{"compound": "ordered In0.25Ga0.25Al0.5P", "space_group": "P-4m2", "method": "PBEsol", "compression modulus [GPa]": 81}
{"compound": "TeO2", "space_group": "Fm-3m", "method": "r2SCAN", "shear modulus μ [GPa]": 75, "Young's modulus [GPa]": 197, "measured": "TeO2 (P41212): Young's modulus 45 GPa; TeO2 (paratellurite, P41212): shear modulus 19 GPa (298 K, isotropic average)"}
{"compound": "In4Al3PAs6", "space_group": "R3m", "method": "optB86b-vdW", "remark": "doubtful: it includes the strain energy of another functional's geometry", "formation energy per atom [eV per atom]": -0.29}
{"compound": "ZnLi2F4", "space_group": "C2/m", "method": "HSE06", "computed lowest direct bandgap [eV]": 7.68, "computed fundamental gap including spin–orbit effects [eV]": 7.63}
{"compound": "Co3ZnO4", "space_group": "I-42m", "method": "r2SCAN+U", "crystal density [g cm⁻³]": 5.35, "ΔE vs. competing phases [meV per atom]": 10}
{"compound": "Cr2La2Si2N", "space_group": "C2/m", "method": "r2SCAN", "compression modulus [GPa]": 95}
{"compound": "PbS", "space_group": "P21/m", "system": "6 GPa", "method": "LDA", "wavenumber of the lowest-lying optical phonon at the Brillouin zone centre (negative if imaginary) [cm^-1]": 37.76}
{"compound": "AuRh2Zr2", "space_group": "P4/mbm", "method": "r2SCAN", "mean Bader basin volume V_Bader of Zr [Å3]": 13.2, "mean Bader basin volume V_Bader of Rh [Å3]": 20.0, "mean Bader basin volume V_Bader of Au [Å3]": 23.2}
{"compound": "HgCuLi2F6", "space_group": "P21/c", "method": "r2SCAN shifted to the HSE06 gap", "photon energy at which the direct absorption coefficient reaches 1 μm⁻¹ [eV]": 4.13, "computed blueshift of the absorption onset from the bandgap [eV]": 0.05, "photon energy at which the direct absorption coefficient reaches 10 μm⁻¹ [eV]": 5.74, "α_dir(589 nm) [per μm]": 0.00, "ideal solar cell efficiency for a 0.5 μm thick absorber with direct absorption only [%]": 0.0}
{"compound": "AlZn2Sc6", "space_group": "Immm", "method": "r2SCAN", "intensity reflection coefficient at 450 nm [%]": 50, "intensity reflection coefficient at 550 nm [%]": 56, "intensity reflection coefficient at 633 nm [%]": 56, "intensity reflection coefficient at 650 nm [%]": 58}
{"compound": "Ge3P4", "space_group": "P-43m", "method": "r2SCAN", "Fröhlich α (electrons)": 0.076, "conduction-band polaron binding energy [meV]": 3.0, "polaron-renormalized electron effective mass [m0]": 0.31, "Fröhlich α (holes)": 0.089, "E_b (hole polaron) [meV]": 3.5, "hole polaron effective mass [m0]": 0.35}
{"compound": "NpCu2K2S4", "space_group": "C2/m", "method": "r2SCAN", "valence band effective density of states N_v at 300 K [cm^-3]": 6.6e+19, "splitting between the top valence band and the next same-spin band [eV]": 0.36, "splitting between the highest spin-up and highest spin-down valence states [eV]": 0.13}
{"compound": "NiAg2Au8", "space_group": "C2/m", "method": "r2SCAN", "N(E_F) [per eV per atom]": 0.37}
{"compound": "IrNiTi", "space_group": "P63/mmc", "system": "Mössbauer signal from 193Ir nuclei", "method": "r2SCAN", "iridium isomer shift referenced to metallic iridium [mm/s]": 1.23}
{"compound": "Na6CuF8", "space_group": "I4/mmm", "method": "HSE06", "computed lowest direct bandgap [eV]": 4.54}
{"compound": "P-3m1 Sb2Te(0001) on Fddd TiGe2(010)", "method": "r2SCAN+rVV10", "work of separation (WoS) [J m⁻²]": 0.778, "shortest nearest-neighbour distance across the interface [Å]": 2.78, "Φ(film) − Φ(substrate) [eV]": -0.146}
{"compound": "HoNa3Br6", "space_group": "R3", "method": "r2SCAN+rVV10", "energy separation between the two highest valence bands [eV]": 0.00}
{"compound": "Mo2VSiC4", "space_group": "P3m1", "method": "r2SCAN", "electron-phonon resistivity at 300 K [μΩ·cm]": 65.9}
{"compound": "NdCs2IO6", "space_group": "Fm-3m", "system": "gap: G0W0", "method": "the Bethe-Salpeter equation (on r2SCAN's bands, from G0W0's gap)", "remark": "4f levels left out", "computed lowest dipole-allowed excitonic transition energy (using the G_0W_0 gap) [eV]": 4.34}
{"compound": "CsKNbCl6", "space_group": "P-31c", "method": "r2SCAN+rVV10 shifted to the HSE06 gap", "refractive index for 589 nm light polarised normal to the c axis": 1.69, "real part of the refractive index for E ∥ c at 589 nm": 1.67}
{"compound": "R-3m RbNdS2(0001) grown on Fd-3m C(111)", "method": "r2SCAN+rVV10 with HSE06 band edges", "remark": "4f levels left out", "valence band offset of the film with respect to the substrate [eV]": 2.24, "conduction band offset of the film with respect to the substrate [eV]": 0.0112}
{"compound": "MgPt5As", "space_group": "P4/mmm", "method": "AM05", "average DOS within approximately ±0.4 eV of the Fermi level [states/eV per atom]": 0.443}
{"compound": "SrInAl", "space_group": "Ima2", "method": "r2SCAN", "compression modulus [GPa]": 44}
{"compound": "Co4Y3B4N3", "space_group": "I4/mmm", "method": "r2SCAN", "plasma frequency [eV]": 2.24, "root-mean-square Fermi velocity [×10⁵ m/s]": 3.01, "ρ_0 × λ [×10⁻¹⁶ Ω m²]": 34.6, "smallest intraband plasma frequency [eV]": 1.43, "maximum Drude plasma frequency [eV]": 2.55, "best-axis ρλ [×10⁻¹⁶ Ω m²]": 26.7}
{"compound": "tetragonal LiBO2", "system": "hydrogen at an interstitial site", "method": "DD-RSH-CAM", "(1−/1+) CTL above the VBM [eV]": 6.79, "(1−/1+) CTL below the CBM [eV]": 4.90}
{"compound": "TaTe2", "space_group": "P-6m2", "method": "r2SCAN+rVV10", "V/N [Å³ per atom]": 27.6, "measured": "TaTe2 (C2/m): volume 26.32 Å³/atom (diffraction)"}
{"compound": "NaCa2Si3O9H", "space_group": "P-1", "system": "silicon vacancy defect, Wyckoff position 2i (0.15, 0.55, 0.78)", "method": "r2SCAN with HSE06 band edges", "(1+/2+) CTL above the VBM [eV]": 1.26, "(1+/2+) CTL below the CBM [eV]": 5.50, "(0/1+) CTL above the VBM [eV]": 1.84, "(0/1+) CTL below the CBM [eV]": 4.92, "(1−/0) CTL above the VBM [eV]": 2.49, "(1−/0) CTL below the CBM [eV]": 4.27}
{"compound": "ZnRh5Sc2B2", "space_group": "P4/mbm", "system": "neutral antisite rhodium on the zinc sublattice, 40-site supercell", "method": "r2SCAN", "average outward displacement of the defect's nearest neighbors [Å]": 0.000, "maximum host-atom displacement [Å]": 0.071}
{"compound": "Pt2SrBa3O9", "space_group": "P-3m1", "method": "r2SCAN", "first-neighbor distance r(Pt–O) [Å]": 1.92, "first-neighbor distance r(Sr–O) [Å]": 2.34, "first-neighbor distance r(Ba–O) [Å]": 2.91}
{"compound": "Co3InSn5", "space_group": "P6/mmm", "method": "r2SCAN", "⟨q_Bader⟩(Co) [e]": -0.25, "⟨q_Bader⟩(In) [e]": 0.24, "⟨q_Bader⟩(Sn) [e]": 0.10}
{"compound": "Sc6C2O", "space_group": "Pnnm", "method": "r2SCAN", "plasma frequency [eV]": 1.52, "root-mean-square Fermi velocity [×10⁵ m/s]": 1.65, "ρ_0 × λ [×10⁻¹⁶ Ω m²]": 39.4, "smallest intraband plasma frequency [eV]": 1.16, "maximum Drude plasma frequency [eV]": 1.74, "best-axis ρλ [×10⁻¹⁶ Ω m²]": 27.0}
{"compound": "I-42d AgInS2(101) grown on I-42d MgGeP2(101)", "method": "r2SCAN+rVV10", "smallest atom-to-atom distance between the two slabs [Å]": 2.38}